Simulation summary

Compound, Symmetry, System, Theory, Remark, Result, expt.
LaZn6, Pnma, -, r2SCAN, -, nearest neighbours (Zn–Zn) 2.45 Å; nearest neighbours (La–Zn) 3.02 Å, -
CuAl5, P4/mmm, -, anisotropic Eliashberg theory in PBEsol, -, superconducting temperature by anisotropic Eliashberg theory 0.6 K, -
MgHg3Te4, P-43m, -, r²SCAN+rVV10, -, mean Bader charge (Mg) 1.59 e; mean Bader charge (Hg) 0.18 e; mean Bader charge (Te) -0.54 e, -
Rb2YGaCl6, R-3, -, r²SCAN + SOC, -, valence spin splitting 0.00 meV; valence spin splitting coefficient α 0.00 eV Å; conduction spin splitting 0.00 meV; conduction spin splitting coefficient α 0.00 eV Å, -
Y2Zn2Si3, Cmcm, -, r2SCAN, -, mean interband ε2 from 800 to 2500 nm 52, -
MgTi2O5, C2/c, -, Boltzmann equation in r²SCAN+U, -, "share of the lattice thermal conductivity that is tunnelling between modes at 300 K by the Boltzmann equation in r2SCAN+U 9.30 %; ratio of the best direction's lattice thermal conductivity to the worst's at 300 K by the Boltzmann equation in r2SCAN+U 1.22; lattice thermal conductivity in its worst direction at 300 K by the Boltzmann equation in r2SCAN+U 7.41 W/(m K); mean width of the phonons, as a share of their frequency, in r2SCAN+U at 300 K 2.2 %; mean lattice thermal conductivity in r2SCAN+U at 300 K 7.96 W/(m K)", -
DyFeGe2, P21/m, -, r2SCAN, -, shear modulus 42.3 GPa; Young's modulus 111 GPa; Poisson ratio 0.31; density 8.33 g/cm³; hydrostatic bulk modulus 94.3 GPa; universal anisotropy index 0.35, -
α-Al2O3, -, (Si_Al–Si_Al) defect complex, PBE0, -, transition level above valence band (+2/-2) 6.81 eV, -
PbGe2Si7, R3m, -, PET-OMat-S (machine-learned potential), -, lowest optical phonon at the zone centre (negative if imaginary) 38.45 cm⁻¹, -
Ba5Sn2As, I4/mcm, -, r2SCAN, -, "electrons per atom (filled shells, As 4s) 1.9; band centre from the Fermi level (filled shells, As 4s) -9.95 eV; electrons per atom (filled shells, As 4p) 4.9; band centre from the Fermi level (filled shells, As 4p) -1.94 eV", -
ThOTe, P4/nmm, -, HSE06, -, calculated band gap 0.89 eV, "optical gap 1.45 eV (at an unstated temperature, by optical absorption, on a single crystal)"
Bi(TeO3)I, P21/c, -, r²SCAN+rVV10, -, "electrons per atom (filled shells, Te 5p) 1.9; band centre from the valence band top (filled shells, Te 5p) -4.72 eV; electrons per atom (filled shells, I 5p) 5.4; band centre from the valence band top (filled shells, I 5p) -0.86 eV; electrons per atom (filled shells, O 2p) 5.0; band centre from the valence band top (filled shells, O 2p) -3.36 eV", -
amorphous Zr0.8Ba0.2O1.1N0.47 on GaN, -, -, r²SCAN with hybrid band edges, a learned potential made the glass, hole barrier -0.146 eV, -
Li10Mg4O9, P42/nmc, -, r2SCAN, -, energy above hull 44 meV/atom; cohesive energy 4.38 eV/atom; density 2.37 g/cm³, -
BaAg2MgV2O8, P-3, "(10-10) surface, ending in AgO (out of AgVO2) over VO (out of AgVO2) and O, from the bulk band edges", r2SCAN, -, surface ionization energy 6.50 eV, -
cotunnite HfO2, Pnma, Al on Hf's site, r²SCAN with HSE06 band edges, -, transition level above valence band (+1/-1) 1.44 eV; transition level below conduction band (+1/-1) 3.54 eV, -